First-principles data

## cubic ordered Na0.25Li0.75F (Pm-3m, no. 221)
HSE06@PBE results
computed band-gap energy: 10.12 eV

## rocksaline MgWN2
r²SCANh results
computed band-gap energy: 1.62 eV

## CdRh2O4 (Fd-3m)
GW (G0W0@r²SCAN) results
computed band-gap energy: 2.17 eV

## monoclinic ordered Sn0.375Ge0.625 (Cm, no. 8), [010]–[100] shear strain: +2.25%
RPBE results
computed band-gap energy: 0.00 eV

## orthorhombic ThH2Br2 (Cmcm, no. 63)
optB86b-vdW results
computed band-gap energy: 0.10 eV

## cubic Cs2NaLuF6 (Fm-3m, no. 225)
r²SCAN0 results
computed band-gap energy: 10.33 eV

## rhombohedral CdGeP2S6 (R3, no. 146)
GW (G0W0@r²SCAN) results
computed band-gap energy: 2.98 eV

## KOsO4Cl (F-43m)
HSE results
computed band-gap energy: 2.93 eV

## Ge4As3P5 (Cm)
optB86b-vdW results
computed band-gap energy: 1.34 eV

## cubic CsHgF3 (Pm-3m, no. 221), with the lattice vectors of CsCdF3
HSE06@PBE results
computed band-gap energy: 2.57 eV

## orthorhombic CaSiO3 (Cmcm, no. 63)
HSE results
computed band-gap energy: 6.46 eV

## cubic Ba2BiTaO6, (001)-plane biaxial strain: +1.6%
HSE results
computed band-gap energy: 3.78 eV
measured: Ba2BiTaO6 (R-3): band gap 3.2 eV (film, 40 nm, optical absorption)